[r²SCAN, harmonic] monoclinic K3As2Te4 (P21/c, no. 14): ratio of the frequencies just above and just below the lowest phonon gap in r2SCAN (1 for a gapless spectrum) = 1.08, r2SCAN-calculated energy of zero-point motion = 18.3 meV atom⁻¹, vibrational contribution to the entropy at 298 K using the r²SCAN functional = 442.8 J/(mol K)
[r2SCAN] tetragonal CoMgYLa2 (P4/mmm, no. 123): energy above the convex hull = 81 meV atom⁻¹, cohesive energy per atom = 3.71 eV atom⁻¹, total density of states (TDOS) at E_F = 1.40 per eV per atom, γ_bare = 16.45 mJ/(mol K²), crystallographic density D_x = 4.95 g cm⁻³
[r²SCAN+rVV10] orthorhombic CuO2F (C2221, no. 20): Cv (T = 50 K) = 12.0 J/(mol K), Cv (T = 100 K) = 32.4 J/(mol K), Cv (T = 200 K) = 60.8 J/(mol K), Cv (T = 298 K) = 75.2 J/(mol K), Cv (T = 600 K) = 91.2 J/(mol K), Cv (T = 1000 K) = 96.4 J/(mol K)
[PBEsol+DMFT] orthorhombic Ni3Se2 (Cmcm, no. 63): Sommerfeld parameter γ = 14.170 mJ/(mol K²)
[PBEsol + SOC] rock salt LaSb (Fm-3m, no. 225): EPC constant λ = 0.09, relative contribution of the three lowest phonon branches to λ = 34 %, SC transition temperature (Tc) = 0.00 K, anisotropic T_c = 0.00 K, Sommerfeld constant γ including the electron-phonon factor (1 + λ) = 0.77 mJ/(K² mol of formula units), total density of states at E_F (spin up + spin down) = 0.15 per eV per atom [experiment: Sommerfeld coefficient 0.8 mJ/(mol K²) (NaCl type)]
[r2SCAN] orthorhombic Ag8Cu (Immm, no. 71): energy above the convex hull = 42 meV atom⁻¹, cohesive energy per atom = 2.94 eV atom⁻¹, total density of states (TDOS) at E_F = 0.26 per eV per atom, γ_bare = 5.58 mJ/(mol K²), crystallographic density D_x = 10.25 g cm⁻³
[harmonic phonons (r²SCAN+U, with PBEsol+U's Born charges)] cubic Al2Fe3Si3O12 (Ia-3d, no. 230), element: Fe: ratio of upper to lower edge of the lowest phonon band gap (r2SCAN+U, 1 if no gap) = 1.24, E_ZPE (r²SCAN+U) = 86.5 meV atom⁻¹, S_vib (298 K, r2SCAN+U) = 296 J/(mol K), r2SCAN+U harmonic constant-volume heat capacity at 298 K = 334 J/(mol K), phonon band centre of Fe (r2SCAN with a Hubbard U correction) = 168 cm^-1, r2SCAN+U mean force constant of Fe = 118 N/m [experiment: standard entropy 342.6 J/(mol K) (298.15 K, evaluated compilation), heat capacity 356 J/(mol K) (almandine (garnet))]
[PBEsol+DMFT] orthorhombic GaCuRhCa2 (Imm2, no. 44): Sommerfeld parameter γ = 5.330 mJ/(mol K²)